At the LAK level, B2PSb in R3m shows a lowest optical phonon at the zone centre (negative if imaginary) of 164.7 cm⁻¹.

According to DFT-HSE06, KLiMg2Bi2 in P-3m1 has a calculated band gap of 1.2 eV.

At the the Bethe-Salpeter equation (on r²SCAN's bands) level, Ti2O3(SO4) in Pna21 shows a binding energy of the lowest singlet exciton by the Bethe-Salpeter equation of 1.523 eV, a height of the first bright exciton above the lowest singlet of 6 meV, a separation of the lowest singlet from the first that isn't dark of 0.000 meV, a total oscillator strength of the first bright exciton of 1.94 per nm³, a best-polarised oscillator strength of the first bright exciton of 5.8 per nm³ and a height of the lowest singlet exciton above the lowest triplet of 145.6 meV.

In the lab, unstrained AlSb (F-43m) shows an electronic permittivity of 10.2 (optical dielectric constant). According to DFT-PBEsol, zinc blende AlSb (-2.4% uniaxial strain along [110]) has a lowest optical phonon at the zone centre (negative if imaginary) of 312.2 cm⁻¹ and a mean electronic relative permittivity of 11.79.

At the MACE-MPA-0 (machine-learned potential) level, InGaN2 in R3m (-1.5% uniaxial strain along [0001]) shows a volume of 14 Å³/atom.

According to DFT-PBEsol, Hf2TiN3 in P-3m1 (on the lattice of Hf2TiC3) has a resistivity times mean free path, ρλ (along c) of 9.447 10⁻¹⁶ Ω m².

At the DFT-r2SCAN level, NaRa7Pt in I4mm shows a density of 5.29 g/cm³, an energy above competing phases of 35 meV/atom, a cohesive energy of 2.10 eV/atom and a states at Fermi level of 0.72 per eV per atom.

According to DFT-r2SCAN, HfPtSi in Pnma has a density of 13.89 g/cm³, an energy above competing phases of -97 meV/atom, a cohesive energy of 6.73 eV/atom and a states at Fermi level of 0.07 per eV per atom.

Experiment gives ErVO4 (I41/a) a bulk modulus of 158 GPa (high-pressure powder XRD in methanol-ethanol). At the DFT-PBE level, scheelite ErVO4 shows a bulk modulus of 147 GPa.

According to DFT-PBE, LaYNb2O8 in C2 (remark: doubtful: it includes the strain energy of another functional's geometry) has a formation energy of -3.1 eV/atom.

According to DFT-r2SCAN, Ba2LaPuO6 in Fm-3m has a largest atomic moment of 2.79 μB, a magnetisation of 0.00 T and a lead of parallel spins over the best other order of -2 meV per magnetic atom.

At the r²SCAN0 level, Fr2KYCl6 in Fm-3m shows a calculated least direct gap of 7.41 eV, a density of 3.70 g/cm³ and an energy above competing phases of -27 meV/atom.